At the DFT-HSE06 level, TlBiSe2 in R-3m, rhombohedral shows a calculated direct band gap of 0.50 eV and a calculated band gap including spin-orbit coupling of 0.12 eV.
At the r2SCAN+rVV10 level, α-MgCl2 shows a volumetric mass density of 2.39 g/cc and an energy relative to the most stable decomposition products of -1062 meV per atom. Experimentally, it has a density of 2320 kg/m³, or 2.32 g/cm³ (hexagonal, 298 K).
At the DFT-r2SCAN level, Sr2GeC3H2 in R-3m, rhombohedral shows a net magnetization of 0.00 μB per atom.
According to RPBE, the (111) surface of AmFeC2 in Amm2 has a RPBE dissociative adsorption energy of N2 (adjacent fragments) of 0.02 eV and a ΔE_ads of undissociated N2 at the RPBE level of -0.82 eV.
At the DFT-PBEsol level, CaCN2 in R-3m, rhombohedral (at 4 GPa) shows a mh* (harmonic average over directions) of 0.780 m0, an elastic tensor component C11 of 118.8 GPa, an elastic tensor component C12 of 53.96 GPa, an elastic tensor component C13 of 76.03 GPa and an elastic tensor component C33 of 247.3 GPa.
According to DFT-PBE, Li3CrSb2 in I-42d, tetragonal has a maximum local moment m_max of 3.16 Bohr magnetons, a saturation magnetisation μ_0M_s of 0.26 T, an absolute DOS spin polarization at EF of 100 % and an energy gain of the FM state over the most stable alternative spin configuration of 87 meV per magnetic atom.
At the SCAN level, HfB2 in P6/mmm (on the lattice of TiB2) shows an electronic DOS in a window of about ±0.2 eV centered on the Fermi energy of 0.087 states/eV per atom.
According to DFT-PBEsol, the type-A CoSi2/Si interface with Pt first and a doping concentration of 3 × 10²⁰ cm⁻³ has a separation work of 2.76 J/m².
At the r2SCAN+rVV10 level, pyrite-type CdSe2 in Pa-3, cubic shows a volumetric mass density of 6.14 g/cc, an energy relative to the most stable decomposition products of 18 meV per atom and a cohesion energy of 2.71 eV atom⁻¹.
According to self-consistent phonons (a learned potential corrected by r2SCAN, on DFT's structure as the potential relaxed it when warm), SrLaO2Br in Cmcm (temperature: 300) has a lowest static mode wavenumber in the superlattice at room temperature from SCPH using an r2SCAN-corrected machine-learned force field of 7 1/cm, a static-limit frequency of the lowest-lying mode that doubles the unit cell, from SCPH at room temperature with a machine-learned potential corrected to the r2SCAN level of 11 1/cm, a static frequency of the lowest-lying zone-centre optic mode at room temperature by SCPH with an interatomic potential corrected to the r2SCAN level of 33 1/cm, a lowest optical phonon frequency at q = 0 in the static limit, if the mode is polar, at room temperature from SCPH with a machine-learned potential corrected to r2SCAN of 33 1/cm, a σ^A (300 K, SCPH, r²SCAN-corrected ML potential) of 0.22 and a volume at room temperature from SCPH with an r2SCAN-corrected machine-learned potential of 23.50 A^3/atom.
According to PET-OMAD-S (machine-learned potential), Sc2Fe in I4/mcm has a softest optical mode frequency at q = 0 (negative if unstable) of -84.58 1/cm.
According to PET-MAD-S 1.6 (machine-learned potential), Cu3Au-type NbIr3 has an E_f of -0.67 eV atom⁻¹.
At the r2SCAN with spin-orbit coupling level, Cs2Se3 in Cmc21, orthorhombic shows a uniaxial spin fraction at the CB edge (r2SCAN) of 96 %, a CBM spin splitting (r2SCAN) of 2 meV, a spin splitting at the top of the valence band with the r2SCAN meta-GGA of 14 meV, a Rashba coupling strength αR at the bottom of the conduction band in r2SCAN of 0.05 eV Å and a valence-band-edge valley splitting calculated with r²SCAN of 14 meV.
At the DFT-PBEsol level, L12 ScAl3 shows a bulk modulus B0 of 92 GPa. Experimentally, it has a bulk modulus of 91.5 GPa (L12 ordered cubic, 298 K).
According to SCAN, Ba3Al2Si2 in Immm, orthorhombic (remark: doubtful: it includes the strain energy of another functional's geometry) has an E_f of -0.44 eV atom⁻¹.
At the DFT-PBEsol level, Pt2Al3 in P-3m1, trigonal (ε_biax = -3% in the (0001) plane) shows an electronic DOS in a window of about ±0.2 eV centered on the Fermi energy of 0.166 states/eV per atom, a polarization-averaged intraband plasma energy of 5.471 eV, a bare in-plane plasma frequency ωp,ab of 5.925 eV, a product of resistivity and electron mean free path, averaged over directions of 17.28 10⁻¹⁶ Ω m², a ρλ perpendicular to the c-axis of 14.72 10⁻¹⁶ Ω m² and a product of resistivity and electron mean free path along the c direction of 26.55 10⁻¹⁶ Ω m².
According to the Bethe-Salpeter equation (on r2SCAN's bands), GaNbCl7 in Immm has a Bethe-Salpeter binding energy Eb of the first singlet exciton of 1.919 eV and a ΔEST of 408.7 meV.
According to r2SCAN+rVV10, CrOF in Pmn21, orthorhombic has a volumetric mass density of 4.65 g/cc, an energy relative to the most stable decomposition products of 50 meV per atom and a cohesion energy of 5.22 eV atom⁻¹.
According to DFT-r2SCAN, FeCoAs4 in P2/m, monoclinic has a volumetric mass density of 7.49 g/cc, an energy relative to the most stable decomposition products of 18 meV per atom, a cohesion energy of 3.69 eV atom⁻¹ and a density of states at the Fermi level of 0.12 per eV per atom.
At the DFT-PBEsol level, LiScAl6 in Fm-3m, cubic shows a bulk modulus B0 of 80 GPa.
At the DFT-r2SCAN level, BaSrHg2O4 in Pnnm, orthorhombic shows a volumetric mass density of 6.53 g/cc, an energy relative to the most stable decomposition products of 9 meV per atom and a cohesion energy of 3.82 eV atom⁻¹.
According to PBE+D3(BJ), a sheet of WMoSSe3 in Cm (2 layers) has an energy of cleavage of 0.59 J/m².
At the DFT-HSE06 level, KB5O7(OH)2·H2O in P21/c, monoclinic shows a calculated direct band gap of 8.16 eV.
At the DFT-PBE level, SmMgTl in P-62m, hexagonal shows a volumetric mass density of 7.83 g/cc, an energy relative to the most stable decomposition products of -101 meV per atom and a density of states at the Fermi level of 0.14 per eV per atom.
According to r2SCAN+U, Mg2FeMoO6 in P1, triclinic has a volumetric mass density of 4.62 g/cc.
At the DFT-r2SCAN level, TlGdSe2 in R-3m shows a volumetric mass density of 7.25 g/cc and a cohesion energy of 4.37 eV atom⁻¹. In experiments on TlGdSe2 (monoclinic), the density is 7.13 g/cm³ (X-ray).
At the rev-vdW-DF2 level, a neutral S-on-Ta antisite defect (STa) in TaMoS3Se in P3m1, trigonal (24-atom host supercell) shows an average outward displacement of the defect's nearest neighbors of 0.105 Å and a largest displacement of a host atom of 0.260 Å.
At the VASP (HSE06 on PBE+U geometries) level, Al16Ga20N36 containing calcium as an impurity shows a defect level above the VBM of 0.9981 eV, a log₁₀ of the hole capture rate constant of -6.65 cm³/s, a DLTS peak temperature Tm of 450 K and a radiative electron capture coefficient of 0.179 10⁻¹³ cm³/s.
At the DFT-r2SCAN level, K2NaIrF6 in Fm-3m, cubic shows an E_f of -2.54 eV atom⁻¹.
According to DFT-r2SCAN, KClO3 in Pnma, orthorhombic has a net magnetization of 0.00 μB per atom.
At the PBE+D3(BJ) level, ordered Ge0.5Si0.5C in P-6m2, hexagonal (-1% axial strain in the [1-100] direction) shows an avg. transverse strain εT of 0.171 %.
At the PET-OMat-S+D3(BJ) (machine-learned potential) level, a nanosheet of Cu2WS2Se2 in P2, monoclinic (2-layer-thick film) shows an energy of cleavage of 0.46 J/m².